Task: estimate the r2SCAN+rVV10 result for triclinic HgCrF₈ (space group P1̄, no. 2).
Answer: mass density 5.15 g/cc, signed distance to the hull of all other phases (positive above) 69 meV atom⁻¹ and atomisation energy per atom 3.11 eV per atom

Q: What does PBEsol give for Cu3Au-type ScPt₃ (uniaxial [001] strain of +3%)?
A: The mass density is 16.77 g/cc, the average nearest-neighbor distance ⟨dNN⟩ is 2.768 Å, the shortest Pt–neighbor distance in the first coordination shell is 2.768 Å, the maximum first-shell Pt–neighbour separation r_max is 2.824 Å and the avg. transverse strain εT is -0.957 %.

When Ga2O3 (C2/m) is measured, the volume is 10.44 Å³/atom (273 K, diffraction).
Task: estimate the r2SCAN result for monoclinic gallium oxide (Ga₂O₃) (space group C2, no. 5).
Answer: atomic volume 10.8 Å³/atom

Task: estimate the r2SCAN+rVV10 result for PtSe2Br6 (space group P-1).
Answer: mass density 5.26 g/cc, signed distance to the hull of all other phases (positive above) 19 meV atom⁻¹ and atomisation energy per atom 2.53 eV per atom

Q: What does LDA give for a free-standing 2D crystal of trigonal VSeTe (space group P3̄m1, no. 164) (thickness 1 layer) (remark: doubtful: it includes the strain energy of another functional's geometry)?
A: The cleavage energy is 0.26 J/m².

Experiment gives CsLaCdTe3 (Cmcm) a density of 5.404 g/cm³ (orthorhombic, calculated from X-ray cell).
Q: What does HSEsol give for CsLaCdTe3 (space group Cmcm)?
A: The calculated min. direct gap is 2.37 eV, the mass density is 5.42 g/cc and the signed distance to the hull of all other phases (positive above) is -17 meV atom⁻¹.

Q: What does r2SCAN+rVV10 give for Sc3PS3 (space group Pm-3m)?
A: The formation energy is -1.96 eV per atom.

Task: estimate the r2SCAN, of the electrons alone result for tetragonal Tl₂HgSnTe₄ (space group I4̄2m, no. 121).
Answer: n_max − n_min 0.295 and refr. index 3.706

Task: estimate the r2SCAN result for LiLuOF2 (space group Pbcm).
Answer: atomic volume 11.5 Å³/atom

Q: What does PBE give for Rb2HgO2 (space group I4/mmm) (on the lattice of Cs2HgO2)?
A: The electron band mass is 0.67 m_e.

Task: estimate the HSE06 result for cubic Fr₂NaAcCl₆ (space group Fm3̄m, no. 225).
Answer: net magnetic moment μ 0.00 Bohr magnetons per atom

Task: estimate the r2SCAN+rVV10 result for Tl4SrV2O8 (space group R-3m).
Answer: formation energy -2.12 eV per atom

In experiments on Bi2O3 (P21/c), the cohesive energy is 1735.6 kJ/mol (298.15 K, enthalpy of atomisation at 298 K). In experiments on Bi2O3 (α (bismite), P21/c), the density is 9.371 g/cm³ (298 K, X-ray density).
Task: estimate the r2SCAN+rVV10 result for Bi2O3 (space group Pnma).
Answer: mass density 9.09 g/cc and atomisation energy per atom 4.00 eV per atom

Q: What does r2SCAN+rVV10 give for orthorhombic CaSnSiS₄ (space group Pnma, no. 62)?
A: The mass density is 2.99 g/cc and the atomisation energy per atom is 4.45 eV per atom.

Task: estimate the PBEsol result for CsScF4 (space group I-4m2) (remark: doubtful).
Answer: electron band mass 1.67 m_e

In the lab, CdO (Fm-3m) at ambient pressure shows a volume of 12.94 Å³/atom (diffraction).
Task: estimate the r2SCAN result for cubic cadmium oxide (CdO) (space group Fm3̄m, no. 225) (under an applied pressure of 8 GPa).
Answer: atomic volume 12.4 Å³/atom

Experimentally, unstrained ZnO (P63mc) has a volume of 11.90 Å³/atom (298 K, diffraction).
Task: estimate the PET-OMAD-S+D3(BJ) (machine-learned potential) result for zincite (zinc oxide) (uniaxial [0001] strain of -2%).
Answer: atomic volume 11.5 Å³/atom

Task: estimate the r2SCAN+rVV10 result for tetragonal Th₂N₂Te (space group I4/mmm, no. 139).
Answer: net magnetic moment μ 0.00 Bohr magnetons per atom

Task: estimate the r2SCAN result for hexagonal Ru₃Pd (space group P6₃/mmc, no. 194).
Answer: formation energy 0.07 eV per atom

In the lab, Al2O3 (R-3c) shows a cohesive energy of 3052 kJ/mol (α, 0 K, from formation enthalpies).
Q: What does AFQMC on cohesion (with the RPA's size correction) give for alpha-Al2O3 (space group R-3c)?
A: The auxiliary-field QMC cohesive energy E_coh is 6.46 eV per atom and the relative correlation contribution to the cohesive energy is 30 %.

Task: estimate the r2SCAN+rVV10 result for tetragonal LiInSnTe₄ (space group I4̄, no. 82).
Answer: formation energy -0.48 eV per atom

Q: What does PBEsol give for trigonal Ga₂AlN₃ (space group P3̄m1, no. 164)?
A: The c33 is 565.1 GPa, the c44 is 144.0 GPa, the Poisson's ratio (Voigt–Reuss–Hill average) is 0.217, the polycrystalline longitudinal elastic wave velocity vl is 8.584 km/s, the speed of sound (shear waves, polycrystal) is 5.161 km/s and the elastic Debye temperature θD is 815.6 K.

Task: estimate the r2SCAN result for tetragonal MnB₄O₆N (space group I4̄m2, no. 119).
Answer: G 142 GPa and Young's modulus E 361 GPa

Measurements on unstrained ZnS (F-43m) find a volume of 19.09 Å³/atom (diffraction).
Q: What does PBE give for zinc-blende ZnS (space group F4̄3m, no. 216) (+2.4% isotropic strain within the (001) plane)?
A: The atomic volume is 20.5 Å³/atom.